Simulation summary

Formula, Space group, Case, Functional, Remark, Result, observed
SnSiO4, Cmmm, -1.5% biaxial strain in the (001) plane, LDA, -, average volume per atom 9.7 A^3/atom, -
Fe3O2F2, Pmma, -, r2SCAN+U, -, iron 3d occupation number per atom 6.2; occupied Fe 3d band centre relative to the VBM -3.79 eV; oxygen 2p occupation number per atom 5.3; occupied O 2p band centre relative to the VBM -4.21 eV; fluorine 2p occupation number per atom 5.7; occupied F 2p band centre relative to the VBM -6.37 eV, -
C5BCl2MnO5, Fdd2, 2 GPa, optB88-vdW, -, average volume per atom 14.2 A^3/atom, "C5BCl2MnO5 (Fdd2) at ambient pressure: volume = 17.30 Å³/atom (173 K, diffraction)"
ordered Mg0.5Zn0.5O, Pmmn, -, PBEsol, without LO-TO splitting, top zone-centre optical mode 527 cm-1, -
MgZrPt2Zn2 intermetallic, P-3m1, -, r2SCAN, -, average Bader charge of Mg 1.61 e; average Bader charge of Zr 1.75 e; average Bader charge of Pt -1.76 e; average Bader charge of Zn 0.08 e, -
ScFeBC, P4/nmm, -, HSE06, -, theoretical band-gap energy 0.00 eV, -
CsKTaBr4I2, I-4m2, -, vdW-DF2, doubtful: the cell and its end members may not have kept one structure, mixing energy relative to Cs2TaBr4I2 and K2TaBr4I2 in the I4/mmm structure 5.475 meV atom⁻¹, -
V6Ge2P, P-62m, -, PBEsol, -, frequency of the lowest Γ-point optical mode (negative values denote imaginary frequencies) 111.8 cm-1, -